[HSE] trigonal thallium titanium fluoride (Tl2TiF6) (space group No. 164), (01-11) slab, outermost layer 2 F, subsurface F, from the bulk band edges: surface ionization energy = 8.68 eV
[HSE06 with spin–orbit coupling] monoclinic CdCu2GeSeTe3 (space group No. 8), hole-type charge carriers: Seebeck coefficient at 900 K (doping 1e+18 per cm³) = 43 μV/K, Seebeck coefficient at 900 K (doping 1e+19 per cm³) = 371 μV/K, Seebeck coefficient at 900 K (doping 1e+20 per cm³) = 222 μV/K, Seebeck coefficient at 900 K (doping 1e+21 per cm³) = 95 μV/K
[r²SCAN with spin–orbit coupling] tetragonal FPrS (space group No. 129): undoped conductivity over relaxation time (900 K) = 0.00030 ×10¹⁸ per Ω m s
[optB86b-vdW] rhombohedral CoPt intermetallic (space group No. 166) (remark: doubtful: it includes the strain energy of another functional's geometry): formation energy = 0.01 eV/atom [experimental value: CoPt (P4/mmm): formation enthalpy -25 kJ/mol (thermochemical compilation)]
[r²SCAN] orthorhombic NbCoNi2 intermetallic (space group No. 38) (remark: metallic, and in good metals electrons carry most of the heat): bulk over shear modulus = 2.07, longitudinal sound speed = 6.08 km/s, transverse sound speed = 3.30 km/s, mean sound speed = 3.68 km/s, Debye temperature = 479 K, minimum lattice thermal conductivity = 1.3 W/(m K)
[r²SCAN] orthorhombic TiCrCo intermetallic (space group No. 38): magnetisation = 0.19 T, spin polarisation at Fermi level = -22 %
[HSE] triclinic AlCdLuSe3Te (space group No. 1): calculated smallest direct gap = 2.716 eV
[HSE] gallium phosphide (GaP), defect pair of an O-for-P substitution and a S-for-P substitution (remark: the host may rearrange around O_P–S_P(0)): transition level above valence band (+2/0) = 0.84 eV, transition level below conduction band (+2/0) = 1.39 eV
[HSE06 with spin–orbit coupling] Zn2Ta2O7 (space group C2/c), electrons: highest power factor over relaxation time (300 K) = 6.0 ×10¹⁰ W/(m K² s), highest power factor over relaxation time (600 K) = 11 ×10¹⁰ W/(m K² s), highest power factor over relaxation time (900 K) = 12 ×10¹⁰ W/(m K² s)
[DFT-LDA] monoclinic AsCs8I2P (space group No. 12): volume = 51.7 Å³/atom
[vdW-DF2] triclinic AlSeTe3TlZn (space group No. 1): volume = 35.0 Å³/atom
[HSE] BeTlSbCl6 (space group P3), sheet, 2 layers (remark: doubtful): hole mass (harmonic mean over directions) = 8.011 m_e
[r²SCAN] tetragonal V2In intermetallic (space group No. 139), +3% [001] uniaxial strain, lateral dimensions fixed: density of states within about 0.2 eV of the Fermi level = 0.640 states/eV per atom, mean Fermi velocity = 3.848 10⁵ m/s, Drude plasma energy (mean over directions) = 4.162 eV, Drude plasma energy (in the basal plane) = 4.890 eV, Drude plasma energy (along c) = 2.033 eV, resistivity times mean free path, ρλ (mean over directions) = 12.50 10⁻¹⁶ Ω m²
[r²SCANh] hexagonal scandium niobium nitride (ScNbN2) (space group No. 194): calculated least direct gap = 0.44 eV, calculated band gap with spin-orbit coupling = 0.39 eV, density = 6.42 g/cm³, energy above competing phases = -116 meV/atom
[r²SCAN with spin–orbit coupling] orthorhombic sodium indium fluoride (Na2InF5) (space group No. 63): valence spin splitting = 0.00 meV, valence spin splitting coefficient α = 0.00 eV Å, conduction spin splitting = 0.00 meV, conduction spin splitting coefficient α = 0.00 eV Å
[GFN1-xTB (tight binding)] trigonal AsIn6NP4 (space group No. 156): shear modulus (Hill average) = 17.94 GPa, Young's modulus (Hill average) = 49.15 GPa, elastic constant C11 = 97.00 GPa, elastic constant C12 = 47.89 GPa, elastic constant C13 = 42.61 GPa, elastic constant C33 = 104.5 GPa
[r²SCAN] monoclinic sodium beryllium fluoride (Na2BeF4) (space group No. 14), T = 300 K: median free path (heat carriers) = 9.1 nm, median speed (heat carriers) = 2.5 km/s, median lifetime (heat carriers) = 2.8 ps
[DFT-LDA] monoclinic indium aluminum antimonide (InAl2Sb3) (space group No. 6), neutral vacancy on the In sublattice (site 1 of 2), 24-atom host supercell, chemical potentials taken from the elemental phases (remark: doubtful: it includes the strain energy of another functional's geometry): formation energy = 2.59 eV
[r²SCAN] cubic ZrRhPdSn intermetallic (space group No. 216): plasma frequency = 3.74 eV, rms Fermi velocity = 3.86 ×10⁵ m/s, resistivity times mean free path = 14.1 ×10⁻¹⁶ Ω m²
[GGA-PBEsol] aluminum nitride (AlN): bulk modulus = 202 GPa [experimental value: bulk modulus 202 GPa (wurtzite)]
[r²SCAN] orthorhombic strontium neodymium osmium silicide (SrNd2Os3Si9) (space group No. 42), (311) slab: surface energy = 1.45 J/m2
[HSE] trigonal titanium cobalt iridium silicide (TiCo2IrSi5) (space group No. 156), +1% (0001) biaxial strain: density of states within about 0.2 eV of the Fermi level = 0.347 states/eV per atom
[r²SCAN+rVV10] triclinic molybdenum selenide (MoSe4) (space group No. 1): calculated band gap = 1.26 eV
[r²SCAN+rVV10] cubic cesium lithium gadolinium iodide (Cs2LiGdI6) (space group No. 225): Curie Weiss temperature = -1.3 K